Within HSE06, ZrMoSi (No. 69) is found to have a theoretical VBM–CBM gap of 0.00 eV.
Au2F5 (No. 15) was studied in r2SCAN shifted to the HSE06 gap, where its long-wavelength refractive index equals 3.24, its electronic contribution to the dielectric constant equals 10.5, its long-wavelength Δn equals 2.705, its optical birefringence at 589 nm equals 1.792, its direct absorption onset at α = 1 μm⁻¹ equals 0.85 eV and its theoretical absorption onset relative to the band gap equals 0.07 eV.
Within r2SCAN, Ba2Pd6ZnBi (No. 12) is found to have an electric field gradient Vzz at Ba of 1.49 ×10²¹ V/m², an asymmetry parameter η of the Ba EFG tensor of 0.23, a magnitude of CQ(Ba) of 8.53 MHz, a maximum barium nuclear quadrupole resonance (NQR) frequency of 4.30 MHz, an electric field gradient Vzz at Zn of -10.8 ×10²¹ V/m² and an asymmetry parameter η of the Zn EFG tensor of 0.13.
Within r2SCAN, MoO3 (No. 63) is found to have a static relative permittivity of 56.4. Measurements on MoO3 (Pnma) find a static permittivity of 18 (298 K, at 1-40 kHz).
R-3 ZnGeO3(0001) on F-43m BN(111)B was studied in r2SCAN+rVV10 with HSE06 band edges, where its valence band offset ΔEv (positive if lower in the substrate) equals -2.90 eV and its conduction band offset ΔEc (positive if lower in the substrate) equals -4.23 eV.
Within r2SCAN, Ra2PaAmO6 (No. 225) is found to have a dNN(Pa–O) of 2.18 Å, a dNN(Am–O) of 2.32 Å and a dNN(Ra–O) of 3.18 Å.
Within HSE06, CuCo5S8 (No. 216) is found to have a theoretical VBM–CBM gap of 0.00 eV.
SrAu3In3 (No. 59) was studied in r2SCAN, where its room-temperature resistivity equals 22.0 μΩ-cm.
Within r2SCAN+rVV10, BaZnO2 (P3121) is found to have an atomic volume of 16.6 Å3/atom. Experimentally, it has a volume of 16.84 Å³/atom (diffraction).
Sc3Ga2Al (No. 123) was studied in r2SCAN, where its magnitude of CQ(Al) equals 0.275 MHz and its maximum aluminum nuclear quadrupole resonance (NQR) frequency equals 0.083 MHz.
Within PBEsol, ScGaO3(001) (No. 15) (d_slab = 10.6 Å) is found to have a conduction band minimum below the vacuum level of 3.31 eV.
Within optB86b-vdW, AlS3O9Cl3 (No. 147) is found to have a magnetization M of 0.00 μB per atom.
Au11Bi3 (No. 71) was studied in r2SCAN, where its plasma energy ħω_p equals 4.05 eV, its Fermi velocity vF (rms) equals 6.86 ×10⁵ m/s, its ρ·λ equals 22.0 ×10⁻¹⁶ Ω m², its lowest Drude plasma frequency equals 3.55 eV, its Drude plasma energy (maximum over directions) equals 4.83 eV and its resistivity scaling figure of merit ρλ for the best axis equals 16.3 ×10⁻¹⁶ Ω m².
Within r2SCAN, MnTa3V8N6 (No. 8) is found to have a largest atomic magnetic moment of 2.99 Bohr magnetons, a saturation magnetization of 0.00 T, a magnitude of the spin polarization at the Fermi level of 0.00 % and an energy change from FM to the most stable non-FM ordering of -36.7 meV per magnetic atom.
Within r2SCAN+U shifted to the HSE06 gap, CaCu3Cr2Sb2O12 (No. 201) is found to have a direct absorption onset at α = 10 μm⁻¹ of 4.01 eV, a 589 nm absorption coefficient due to k-conserving transitions of 0.00 per μm and a theoretical maximum power conversion efficiency of a 0.5 μm thick solar cell from direct absorption of 2.0 %.
Within HSE06, Sr6UO8 (No. 225) is found to have a maximum magnitude of the atomic-sphere moment μ(U) of 1.64 Bohr magnetons.